{"formula": "monoclinic Y2Mn3P4", "sg": "C2/m", "xc": "r2SCAN+rVV10", "V/N [Å³/atom]": 20.1}
{"formula": "tetragonal NaLiBeGeSe4", "sg": "I-4", "xc": "hybrid DFT (HSE06)", "V/N [Å³/atom]": 23.1}
{"formula": "cubic AlVO4", "sg": "F-43m", "case": "(001) plane strained biaxially by -1%", "xc": "MS2", "V/N [Å³/atom]": 21.1}
{"formula": "triclinic AsSBr", "sg": "P-1", "case": "under 2 GPa", "xc": "rVV10", "V/N [Å³/atom]": 24.3}
{"formula": "AgCu2Ti", "sg": "I-4m2", "xc": "DFT (r2SCAN)", "V/N [Å³/atom]": 14.1}
{"formula": "tetragonal Co3CuNi4", "sg": "P4/mmm", "xc": "SevenNet-0 (machine-learned potential)", "V/N [Å³/atom]": 11.2}
{"formula": "orthorhombic YLuO3", "sg": "Pnma", "case": "(100) plane strained biaxially by +1.5%", "xc": "DFT (PBEsol)", "V/N [Å³/atom]": 13.5}
{"formula": "tetragonal TaNi9Si2", "sg": "P4/mmm", "xc": "DFT (r2SCAN)", "V/N [Å³/atom]": 10.9}
{"formula": "VMnCoGe", "sg": "P4mm", "xc": "MACE-MPA-0 (machine-learned potential)", "V/N [Å³/atom]": 12.0}
{"formula": "rhombohedral Sc4Cu2AuAl", "sg": "R-3m", "xc": "DFT (r2SCAN)", "V/N [Å³/atom]": 18.3}
{"formula": "orthorhombic Ba5TaN5", "sg": "Pbcm", "xc": "DFT (r2SCAN)", "V/N [Å³/atom]": 22.2}
{"formula": "monoclinic PdZrF8", "sg": "C2/c", "xc": "r2SCAN+rVV10", "V/N [Å³/atom]": 13.8}
{"formula": "hcp Y", "sg": "P63/mmc", "xc": "MACE-MPA-0 (machine-learned potential)", "V/N [Å³/atom]": 32.4, "measured": "volume 33.18 Å³/atom (diffraction)"}
{"formula": "Ta3WMo2", "sg": "P4/mmm", "xc": "hybrid DFT (HSE06)", "V/N [Å³/atom]": 16.6}
{"formula": "MoCo", "sg": "P4/mmm", "case": "-2% biaxial strain in the (001) plane", "xc": "DFT-LDA", "V/N [Å³/atom]": 11.9}
{"formula": "rock-salt CaTe", "sg": "Fm-3m", "xc": "revPBE", "V/N [Å³/atom]": 33.8, "measured": "volume 31.93 Å³/atom (diffraction)"}
{"formula": "orthorhombic Ti3SiO", "sg": "Cmcm", "xc": "hybrid DFT (HSE06)", "V/N [Å³/atom]": 12.8}
{"formula": "orthorhombic Ca2Pt4AlSi3", "sg": "C222", "case": "spin-unpolarized", "xc": "DFT (r2SCAN)", "V/N [Å³/atom]": 17.6}
{"formula": "cubic Cr6CuPt", "sg": "Pm-3", "case": "1/1 superlattice", "xc": "DFT (PBEsol)", "V/N [Å³/atom]": 11.8}
{"formula": "tetragonal Pb2SnO6", "sg": "P42/mnm", "xc": "DFT (r2SCAN)", "V/N [Å³/atom]": 13.4}
{"formula": "CaFe2O4-type BaGd2O4", "xc": "DFT (r2SCAN)", "V/N [Å³/atom]": 16.1}
{"formula": "trigonal Mn2CoNi9", "sg": "P-3m1", "xc": "DFT (PBEsol)", "V/N [Å³/atom]": 10.7}
{"formula": "cubic Ta6RhNi", "sg": "Pm-3", "xc": "PET-OMat-S (machine-learned potential)", "V/N [Å³/atom]": 16.8}
{"formula": "Nb", "xc": "BEEF-vdW", "V/N [Å³/atom]": 18.2, "measured": "volume 17.98 Å³/atom (diffraction)"}
{"formula": "monoclinic Tl3BSe3", "sg": "P21/m", "xc": "r2SCANh", "V/N [Å³/atom]": 28.7, "measured": "volume 27.18 Å³/atom (diffraction)"}
{"formula": "orthorhombic Mo2RhIr5", "sg": "Amm2", "xc": "DFT (r2SCAN)", "V/N [Å³/atom]": 14.3}
{"formula": "orthorhombic CaCu2O3", "sg": "Pmmn", "case": "uniaxial strain ∥ [100]: -3%", "xc": "SG4", "V/N [Å³/atom]": 12.0}
{"formula": "tetragonal CaRhSi5", "sg": "P4/mmm", "xc": "DFT (PBEsol)", "V/N [Å³/atom]": 16.3}
{"formula": "monoclinic VCo2Pt6", "sg": "C2/m", "xc": "DFT (r2SCAN)", "V/N [Å³/atom]": 14.2}
{"formula": "CdZn2Se3", "sg": "P31m", "xc": "DFT (r2SCAN)", "V/N [Å³/atom]": 24.7}
{"formula": "monoclinic AgCuGa2Te3S", "sg": "Cm", "case": "(001) plane strained biaxially by +1.5%", "xc": "DFT (PBEsol)", "V/N [Å³/atom]": 26.1}
{"formula": "triclinic KCaCu2Cl6", "sg": "P-1", "xc": "r2SCAN+rVV10", "V/N [Å³/atom]": 27.3}